DFT results

PET-OMat-S (machine-learned potential) predicts that Cr6CoNi (#187) has an average volume per atom of 11.5 Å3/atom.
HISS+SOC gives chalcopyrite CuGaTe2 (I-42d) an average volume per atom of 27.3 Å3/atom.
DFT-r2SCAN gives CdCuOS (P4/nmm) (+1.5% biaxial strain in the (100) plane) an average volume per atom of 16.6 Å3/atom.
DFT-r2SCAN gives Ta2VMoGa2 (#115) an average volume per atom of 15.7 Å3/atom.
PET-MAD-S 1.6 (machine-learned potential) gives Hf2S2TeSe (#44) an average volume per atom of 26.1 Å3/atom.
rVV10 gives Ti3TeS5 (Cm) an average volume per atom of 21.2 Å3/atom.
Measurements on Sc2O3 (Ia-3) find a volume of 11.89 Å³/atom (296 K, diffraction). rigid-ion Morse (force field) gives B-type Sc2O3 (C2/m) an average volume per atom of 11.6 Å3/atom.
Measurements on unstrained La2O3 (Ia-3) find a volume of 18.62 Å³/atom (diffraction). DFT-PBEsol gives La2O3 (#62) (-1% biaxial strain in the (100) plane) an average volume per atom of 15.2 Å3/atom.
MACE-MPA-0 (machine-learned potential) predicts that In4AlSb4As (#160) has an average volume per atom of 33.5 Å3/atom.
TM predicts that Y6Sc2O (Fm-3m) has an average volume per atom of 26.6 Å3/atom.
r2SCAN+D3(BJ) predicts that Sc3Cu3SiGe2 (#189) has an average volume per atom of 15.5 Å3/atom.
DFT-r2SCAN gives SiNbC2 (#141) an average volume per atom of 10.0 Å3/atom.
r2SCAN+rVV10 predicts that La3SnN (P63/mmc) has an average volume per atom of 26.5 Å3/atom.
DFT (LDA) gives LiAgSe (#194) (remark: doubtful: it relaxed to a cell whose proportions differ from the given one's by over 8%) an average volume per atom of 17.8 Å3/atom.
DFT-r2SCAN gives Zr2PdGe2 (#12) an average volume per atom of 18.0 Å3/atom.
DFT-r2SCAN gives CePt2Ge2 (#129) an average volume per atom of 19.1 Å3/atom.